Computed values

| Formula | Space group | System | Functional | Result |
|---|---|---|---|---|
| La4Mg | #87 | - | r²SCAN | 11 component of the elastic stiffness tensor in Voigt notation 43.8 GPa; 12 component of the elastic stiffness tensor in Voigt notation 24.0 GPa; 13 component of the elastic stiffness tensor in Voigt notation 19.1 GPa; 33 component of the elastic stiffness tensor in Voigt notation 45.0 GPa; 44 component of the elastic stiffness tensor in Voigt notation 21.8 GPa; 66 component of the elastic stiffness tensor in Voigt notation 16.3 GPa |
| InLa5 | #65 | - | r²SCAN | CIE L* 88; CIELAB a* -1; CIELAB b* 3; C* 4 |
| CuIn3La3Pd2 | #189 | (11-21) surface, 2 Pd termination above 2 La and, on the other side, CuIn termination above La | r²SCAN | surface energy γ̄ (mean of top and bottom surfaces) 0.97 J/m²; average of the principal surface stresses (mean of both faces, tension positive) 1.0 N/m |
| Nb12O29 | C2/m | - | r²SCAN | average partial charge on niobium by Bader partitioning 2.81 e; average partial charge on oxygen by Bader partitioning -1.16 e |
| Fr2Cr3Se6 | C2/m | - | r²SCAN+rVV10 | unscreened plasma frequency 1.45 eV; rms band velocity at the Fermi level 2.63 ×10⁵ m/s; figure of merit ρ0λ 63.7 ×10⁻¹⁶ Ω m²; ħω_p,min 0.64 eV; highest plasma frequency ωp in any direction 1.73 eV; ρλ product along the best axis 45.9 ×10⁻¹⁶ Ω m² |
| Ba3O9Sc4 | #166 | site: Ba2 | an estimate of Ce³⁺'s light (PBEsol ΔSCF and a learned potential's force constants) | estimated Stokes shift for trivalent cerium 0.45 eV; estimated bandwidth of each component of the Ce³⁺ emission doublet at 300 K 274 meV |
| Bi4HfTi4 | #87 | (110) surface, Bi termination above Ti | r²SCAN | E_vac − EF 4.0 eV |
| InOTi3 | #74 | - | r²SCAN | occupation n_2p per O atom 4.9; centroid of the occupied O 2p PDOS (EF = 0) -7.80 eV |